Magnesium has no positive electron affinity: its atomic anion is unbound. The electron affinity of the niobium atom is 0.92 eV. The electron affinity of bismuth is 0.94 eV. The electron affinity of molybdenum is 0.75 eV. What is the electron affinity of aluminum? It is 0.43 eV. The element iron has an electron affinity of 0.15 eV.